r2SCAN+U run on AgPS (Pnma) finished: magnetic moment = 0.00 Bohr magnetons per atom
r2SCAN+rVV10 run on L12 ScAl3 finished: ΔE_f = -0.48 eV/atom [experiment: formation enthalpy -174 kJ/mol (L12 ordered cubic, 300 K)]
r2SCAN run on HfMoCo4 (F-43m) finished: Curie point temperature = 1090 K, T_MF = 1440 K, Curie–Weiss θ = 1440 K, spin wave (SW) bandwidth W_SW = 576 meV
revPBE run on CsInCl3 (I4/m) finished: unit-cell edge length a = 8.052 Å, c lattice constant = 11.518 Å
LDA run on Au2CoSn (P4/mmm) finished: theoretical band gap E_g = 0.00 eV
r2SCAN + spin-orbit coupling run on MoCoNi14 (Amm2) finished: Mo orbital moment for magnetization along the b axis = -0.001 μB, Co orbital moment for magnetization along the b axis = 0.062 μB, molybdenum orbital moment m_orb for S ∥ c = -0.006 μB, cobalt orbital moment m_orb for S ∥ c = 0.056 μB
r2SCAN run on YPtAu (I4mm) finished: hyperbolic bandwidth = 0.00 eV, interband ε_2 averaged over 800–2500 nm = 20
OFR2 run on La2N3 (P-3m1) finished: average volume per atom = 16.7 Å³ per atom